| Crystal | Symmetry | System | Functional | Remark | Result | experimental value |
|---|---|---|---|---|---|---|
| orthorhombic palladium phosphide sulfide | Pbcn | absolute temperature 300 K | r²SCAN+rVV10 | - | κ$_{L}$,a 3.6 W/(m K); lattice thermal conductivity κ$_{l}$ in the b direction 28 W/(m K); LTC along the c-axis 35 W/(m K) | - |
| triclinic RbMnTiS$_{3}$ | P-1 | - | r²SCAN | - | electron effective mass along a 0.48 m0; electron effective mass perpendicular to the ab plane 14 m0 | - |
| tetragonal ScRh$_{3}$Al$_{2}$ | P4/mmm | - | r²SCAN | - | Drude plasma frequency 3.66 eV; v$_{F}$,rms 5.26 ×10⁵ m/s; product of electrical resistivity ρ and carrier mean free path λ 21.2 ×10⁻¹⁶ Ω m²; lowest Drude plasma frequency 3.14 eV; maximum plasma frequency 3.89 eV; ρλ along the most favorable axis 19.1 ×10⁻¹⁶ Ω m² | - |
| tetragonal ZnInGaS$_{4}$ | I-4 | - | r²SCAN | - | distance to the convex hull 3 meV per atom; atomization energy per atom 3.50 eV per atom; ρ 3.94 g/cm^3 | - |
| C40 tantalum disilicide | P6$_{4}$22 | - | RPBE | - | a-axis length 4.829 angstrom; lattice constant c 6.625 angstrom | a = 4.782, c = 6.569 Å (CrSi2 type, hexagonal) |
| monoclinic Ge$_{3}$F$_{8}$ | P2$_{1}$/c | O-on-F substitution, Wyckoff position 4e at (0.02, 0.56, 0.36) | HSE | - | trap level E$_{t}$ − E$_{v}$ (+/−) 2.01 eV; trap depth E$_{c}$ − E$_{t}$ (+/−) 3.87 eV | - |
| (112)-oriented tetragonal sodium perrhenate surface | I4$_{1}$/a | O termination above O, O and O, from the bulk band edges | HSE | - | surface electron affinity (EA) 4.0 eV | - |
| triclinic C$_{7}$H$_{7}$ClO$_{4}$ | P-1 | - | r²SCAN+D3(BJ) | doubtful | CBM effective mass 6.72 m0 | - |
| monoclinic TiSnO$_{4}$ | Cm | interstitial Sn | HSE | - | trap level E$_{t}$ − E$_{v}$ (4+/3+) 3.02 eV; trap depth E$_{c}$ − E$_{t}$ (4+/3+) 0.65 eV | - |
| half-Heusler ZrPtSn | - | - | r²SCAN | - | volume per atom 22 Å³ per atom | - |
| monoclinic KCuF$_{4}$ | P2$_{1}$/c | - | r²SCAN | - | ΔE$_{f}$ -2.2 eV per atom | - |
| orthorhombic Ba$_{5}$In$_{2}$Ga | Pbam | - | r²SCAN | - | number of 4s electrons per gallium atom in filled states 1.7; occupied Ga 4s band center relative to the Fermi level -5.45 eV; number of 4p electrons per gallium atom in filled states 3.1; occupied Ga 4p band center relative to the Fermi level -0.84 eV | - |
| Ca3Mn2N4 | C2/m | spins alternating (010) planes | r²SCAN | - | net magnetization 0.0 μB per atom | - |
| P6$_{3}$/mcm Ti$_{5}$Si$_{3}$(10-10)/F-43m TiPtSn(110) | - | - | r²SCAN+rVV10 | this method failed a lab check: work of separation | work of separation 3.55 J/m^2 | - |
| triclinic RuC$_{4}$O$_{4}$F$_{6}$ | P-1 | - | r²SCAN+rVV10 | - | Ru phonon band center 237 cm⁻¹; C phonon band center 993 cm⁻¹; O phonon band center 551 cm⁻¹; F phonon band center 386 cm⁻¹ | - |
| cubic NbIr$_{3}$ | Pm-3m | - | r²SCAN | - | volume per atom 15 Å³ per atom | volume = 14.72 Å³/atom (diffraction) |
| orthorhombic Ni$_{6}$CuZn$_{5}$ | Immm | - | r²SCAN | - | ε′(633 nm) -8.3; dielectric loss factor ε″ at 633 nm wavelength 15 | - |
| tetragonal ScZrRh$_{2}$ | P4/mmm | - | HSE | - | D(E) averaged from about 0.2 eV below to about 0.2 eV above E$_{F}$ 0.580 states/eV per atom | - |
| orthorhombic Y$_{2}$HfS$_{5}$ | Pnma | - | r²SCAN | - | 44 component of the elastic stiffness tensor in Voigt notation 54.1 GPa; 55 component of the elastic stiffness tensor in Voigt notation 52.7 GPa; 66 component of the elastic stiffness tensor in Voigt notation 51.1 GPa | - |
| tetragonal MoMnFeAl | P4mm | - | r²SCAN | - | ΔE$_{f}$ 0.0 eV per atom | - |
| ZrIBr | Pnnm | temperature: 300 | derived from AMSET without the carriers' screening of phonons (r²SCAN's bands fitted to HSE06's, with spin-orbit coupling), and from the phonons' Boltzmann equation (r²SCAN+rVV10) | - | ZT_max (p-type, T = 900 K, κ$_{ph}$ scaled from 300 K) 1.14 | - |
| rhombohedral PZO | R-3 | - | r²SCAN shifted to the HSE06 gap with spin–orbit coupling | - | refractive index at 589 nm (E ⊥ c) 2.30; refractive index at 589 nm for light polarized along c 2.20 | PbZrO3 (Pbam): refractive index = 2.16 (at 589 nm, least principal value), refractive index = 2.2 (at 589 nm, greatest principal value) |
| monoclinic ordered Cs$_{0.5}$Rb$_{0.5}$AtO$_{3}$ | Pm | - | r²SCAN shifted to the HSE06 gap with spin–orbit coupling | - | refractive index at 589 nm for light polarized along c 2.27; refractive index at 589 nm for light polarized along a 2.42; refractive index n$_{b}$ at 589 nm 2.52 | - |
| CaGe | Cmcm | - | r²SCAN | - | volume per atom 25 Å³ per atom | - |